crystal & symmetry & case & theory & remark & result \\
\hline
Na3Sr2LuW4Re2O24 & I-4, tetragonal & ion: Mn2+ & a hybrid's calculation of manganese's light (HSE06 ΔSCF on r²SCAN+U's structure, scaled to measurement) & - & Mn²⁺ photoluminescence (PL) energy 2.17 eV \\
ZrTiPd & P4/nmm, tetragonal & (001) in-plane biaxial strain of -0.8% & r2SCAN & - & lowest Γ-point phonon frequency excluding acoustic modes (imaginary reported as negative) 81.97 cm⁻¹ \\
CdZn2In2O6 & R3m, rhombohedral & - & MACE-MPA-0 (machine-learned potential) & - & volume 14.0 Å3/atom \\
amorphous Si67Ti15Al10P8 oxide & - & - & r²SCAN+rVV10 & a learned potential made the glass & mass density (ρ) 2.437 g/cm³; modulus of elasticity 65.497 GPa; average cation coordination number 4.095; bond length (mean) 1.662 Å; per-atom formation energy -2.961 eV atom⁻¹ \\
Na3Ce3GeS8 & R-3m, rhombohedral & - & r²SCAN+rVV10 & - & current spin polarization 13 % \\
Co3Ni3Si2 & R3m, rhombohedral & - & r2SCAN & - & magnetic polarization J 0.75 T; spin polarization of the density of states at the Fermi level -59 % \\
Ba4Cu3Zn & Pmm2, orthorhombic & - & r2SCAN & - & hyperbolic bandwidth 0.00 eV; average interband ε₂ between 800 and 2500 nm 32 \\
PbTi2O6 & C2/m, monoclinic & Cl_O, Wyck. 4i, x/a = 0.35, y/b = 0, z/c = 0.89 & r²SCAN with HSE06 band edges & further charges may be stable & Ec − ε(0/+) 0.01 eV \\